{"formula": "Sb2MgO4 (Pb3O4 type, P42/mbc, Z = 4)", "source": "measured", "volume of the unit cell [Å³]": 421.3}
{"formula": "C24H10F10Hg (P-1, 45 atoms per cell, 293 K, diffraction)", "source": "measured", "volume of the unit cell [Å³]": 533.5}
{"formula": "RuBr3 (Pmmn, 16 atoms per cell, 293 K, X-ray diffraction)", "source": "measured", "volume of the unit cell [Å³]": 429.6}
{"formula": "LaGe3 (R-3m, hexagonal axes, 36 atoms per cell, powder X-ray diffraction)", "source": "measured", "volume of the unit cell [Å³]": 784.1}
{"formula": "Hg3TeO6 (Ia-3d, Z = 16, diffraction)", "source": "measured", "volume of the unit cell [Å³]": 2402}
{"formula": "Y2O3 (cubic bixbyite, Ia-3, 80 atoms per cell, ceramic, 300 K, XRD)", "source": "measured", "volume of the unit cell [Å³]": 1194}
{"formula": "Ho2Sn2O7 (pyrochlore, Fd-3m, 88 atoms per cell)", "source": "measured", "volume of the unit cell [Å³]": 1125}
{"formula": "Al2O3 (R-3c, hexagonal axes, Z = 6, 300 K, diffraction)", "source": "measured", "volume of the unit cell [Å³]": 254.2}
{"formula": "Nb (bcc, Im-3m, 2 atoms per cell, 293 K, hydrogen-free)", "source": "measured", "volume of the unit cell [Å³]": 35.96}
{"formula": "BaC2 (C11 type, I4/mmm, 6 atoms per cell)", "source": "measured", "volume of the unit cell [Å³]": 136.7}
{"formula": "BaMn2P2 (I4/mmm, 10 atoms per cell, diffraction)", "source": "measured", "volume of the unit cell [Å³]": 212.9}
{"formula": "Hg2Ru2O7 (Fd-3m, Z = 8, 293 K, diffraction)", "source": "measured", "volume of the unit cell [Å³]": 1062}
{"formula": "Nd3GaFeS7 (P63, Z = 2, 293 K, diffraction)", "source": "measured", "volume of the unit cell [Å³]": 515.8}
{"formula": "SmOs2 (C14, P63/mmc, 12 atoms per cell)", "source": "measured", "volume of the unit cell [Å³]": 218.9}
{"formula": "La3GaS5O (Pnma, Z = 4, diffraction)", "source": "measured", "volume of the unit cell [Å³]": 866.7}
{"formula": "TbCu2In (MnCu2Al type, Fm-3m, 16 atoms per cell)", "source": "measured", "volume of the unit cell [Å³]": 289.5}
{"formula": "Fe (δ, bcc, Im-3m, 2 atoms per cell)", "source": "measured", "volume of the unit cell [Å³]": 25.15}
{"formula": "Li2CuO2 (Immm, 10 atoms per cell, diffraction)", "source": "measured", "volume of the unit cell [Å³]": 98.02}
{"formula": "CdF2 (Fm-3m, Z = 4, powder X-ray diffraction)", "source": "measured", "volume of the unit cell [Å³]": 156.7}
{"formula": "Sm3S4 (Th3P4 type, I-43d, 28 atoms per cell, single crystal, stoichiometric)", "source": "measured", "volume of the unit cell [Å³]": 618.6}
{"formula": "Pb2B2S5 (P41212, Z = 8, single crystal, X-ray diffraction)", "source": "measured", "volume of the unit cell [Å³]": 1434}
{"formula": "Ag2H5C6SBrO5 (P21/c, 80 atoms per cell, 295 K, diffraction)", "source": "measured", "volume of the unit cell [Å³]": 1023}
{"formula": "Ca (Fm-3m, 4 atoms per cell, diffraction)", "source": "measured", "volume of the unit cell [Å³]": 173.4}
{"formula": "NiTa3S6 (ordered 2s-NbS2 superstructure, P6322, Z = 2, X-ray powder diffraction)", "source": "measured", "volume of the unit cell [Å³]": 340.4}
{"formula": "MgAl2O4 (spinel, Fd-3m, 56 atoms per cell, single crystal, natural crystal, after heating)", "source": "measured", "volume of the unit cell [Å³]": 528.5}
{"formula": "Ni(AsO2)2 (P42/mbc, Z = 4, single crystal, 293 K, single-crystal X-ray diffraction)", "source": "measured", "volume of the unit cell [Å³]": 379.9}
{"formula": "Cu2ZnSnS4 (kesterite, I-4, 16 atoms per cell, powder, stoichiometric, quenched from 750 C, neutron diffraction)", "source": "measured", "volume of the unit cell [Å³]": 320.1}
{"formula": "ThIrSi (I41md, Z = 4, polycrystal)", "source": "measured", "volume of the unit cell [Å³]": 244.7}
{"formula": "Cs3Nb2Se11 (P21/c, Z = 4, 296 K, diffraction)", "source": "measured", "volume of the unit cell [Å³]": 2114}
{"formula": "SrS2 (I4/mcm, Z = 4, cell quoted from ICSD entry 642)", "source": "measured", "volume of the unit cell [Å³]": 282.9}
{"formula": "Cu3As (domeykite, cubic, I-43d, 64 atoms per cell)", "source": "measured", "volume of the unit cell [Å³]": 890}
{"formula": "CsMnF3 (cubic perovskite (CsMnF3 II), Pm-3m, Z = 1, high-pressure phase quenched to ambient conditions)", "source": "measured", "volume of the unit cell [Å³]": 81.23}